* gamma′-Ni3Al: vdW-DF2 electronic DOS in a window of about ±0.2 eV centered on the Fermi energy 0.955 states/eV per atom, Fermi velocity averaged over the Fermi surface 2.311 10⁵ m/s, spin polarization near EF -44.63 %, maximum local spin moment 0.245 μB; vs observed: ordered moment 0.075 μB (cubic Cu3Au type (L1_2), for Ni, magnetisation)
* ScAuIn5 (space group P4/mmm): hybrid DFT (HSE06) (remark: doubtful: the k-mesh, or the interpolation on it, may be too coarse) electronic DOS in a window of about ±0.2 eV centered on the Fermi energy 0.362 states/eV per atom
* CrB2 (space group R-3m): optB88-vdW electronic DOS in a window of about ±0.2 eV centered on the Fermi energy 0.408 states/eV per atom
* Pd8CuSi2 (0 0 1) surface (space group Immm), 11.4 Å film: DFT (r2SCAN) electronic DOS in a window of about ±0.2 eV centered on the Fermi energy 0.390 states/eV per atom
* V2MoAl (space group P4_2/mmc), -1.5% uniaxial strain along [110], other dimensions held: DFT-PBEsol electronic DOS in a window of about ±0.2 eV centered on the Fermi energy 1.321 states/eV per atom, strain energy per atom 2.405 meV/atom, uniaxial stress (tension positive) -4.131 GPa
* MgZr3 (space group I4/mmm): MS-B86bl electronic DOS in a window of about ±0.2 eV centered on the Fermi energy 0.802 states/eV per atom, Fermi velocity averaged over the Fermi surface 2.470 10⁵ m/s
* LaCu2B2C (space group I4/mmm), on the lattice of LaIr2B2C: hybrid DFT (HSE06) electronic DOS in a window of about ±0.2 eV centered on the Fermi energy 0.341 states/eV per atom
* Rh2GaAs (space group Pmc2_1): hybrid DFT (HSE06) electronic DOS in a window of about ±0.2 eV centered on the Fermi energy 0.297 states/eV per atom
* YGe3 (1 1 0) surface (space group Cmcm), 7.8 Å film: HISS electronic DOS in a window of about ±0.2 eV centered on the Fermi energy 0.430 states/eV per atom
* Ti2Sn (space group P6_3/mmc), -1.5% biaxial strain in the (0001) plane: DFT (LDA) electronic DOS in a window of about ±0.2 eV centered on the Fermi energy 0.577 states/eV per atom, strain energy per atom 9.573 meV/atom, average in-plane normal stress (+ tensile, − compressive) -5.471 GPa
* La5YAg4 (space group P4/mmm), (110) surface, 10.6 Å film: optB88-vdW electronic DOS in a window of about ±0.2 eV centered on the Fermi energy 1.398 states/eV per atom
* Y4BiSb3 (space group Cmmm), at 4 GPa: hybrid DFT (HSE06) electronic DOS in a window of about ±0.2 eV centered on the Fermi energy 0.094 states/eV per atom
* Hf2MoS6 (space group R-3), at 2 GPa: LDA (VWN) (remark: doubtful) electronic DOS in a window of about ±0.2 eV centered on the Fermi energy 0.648 states/eV per atom
* WC-type NbN (space group P-6m2), +1.2% shear strain between [11-20] and [0001]: DFT (r2SCAN) electronic DOS in a window of about ±0.2 eV centered on the Fermi energy 0.089 states/eV per atom, strain energy per atom 1.104 meV/atom, shear stress component 2.714 GPa
* ScInCS (space group P2/m), +1.5% uniaxial strain along [001], other dimensions held: DFT-PBEsol electronic DOS in a window of about ±0.2 eV centered on the Fermi energy 0.157 states/eV per atom, strain energy per atom 2.006 meV/atom, uniaxial stress (tension positive) 3.065 GPa
* MgNi2Ga (space group P6_3/mmc): DFT (LDA) electronic DOS in a window of about ±0.2 eV centered on the Fermi energy 0.518 states/eV per atom
* Tl2Au4SbBi (space group Fmmm): DFT (r2SCAN) (remark: doubtful) electronic DOS in a window of about ±0.2 eV centered on the Fermi energy 0.401 states/eV per atom
* MgNbCu4 (space group F-43m): DFT (r2SCAN) electronic DOS in a window of about ±0.2 eV centered on the Fermi energy 0.731 states/eV per atom
* Ta4C3 (space group R-3m), on the lattice of Hf4C3: rVV10 electronic DOS in a window of about ±0.2 eV centered on the Fermi energy 0.291 states/eV per atom
* RePd5 (space group Cmmm), +1.2% biaxial strain in the (001) plane: optPBE-vdW electronic DOS in a window of about ±0.2 eV centered on the Fermi energy 0.992 states/eV per atom, strain energy per atom 3.337 meV/atom, average in-plane normal stress (+ tensile, − compressive) 2.816 GPa
* Eu2Pd4AsP3 (space group Amm2): HSEsol electronic DOS in a window of about ±0.2 eV centered on the Fermi energy 0.308 states/eV per atom, spin polarization near EF 7.83 %, maximum local spin moment 6.891 μB
* ScZrIr2 (space group Fm-3m): DFT (r2SCAN) electronic DOS in a window of about ±0.2 eV centered on the Fermi energy 0.766 states/eV per atom, Fermi velocity averaged over the Fermi surface 4.978 10⁵ m/s
* Nb3V2CN4 (space group P3m1): DFT-PBEsol electronic DOS in a window of about ±0.2 eV centered on the Fermi energy 0.385 states/eV per atom
* GdNi2P2 (space group I4/mmm), +1.6% uniaxial strain along [100]: DFT-PBEsol electronic DOS in a window of about ±0.2 eV centered on the Fermi energy 0.345 states/eV per atom, spin polarization near EF -2.85 %, maximum local spin moment 6.750 μB, strain energy per atom 2.486 meV/atom, uniaxial stress (tension positive) 3.702 GPa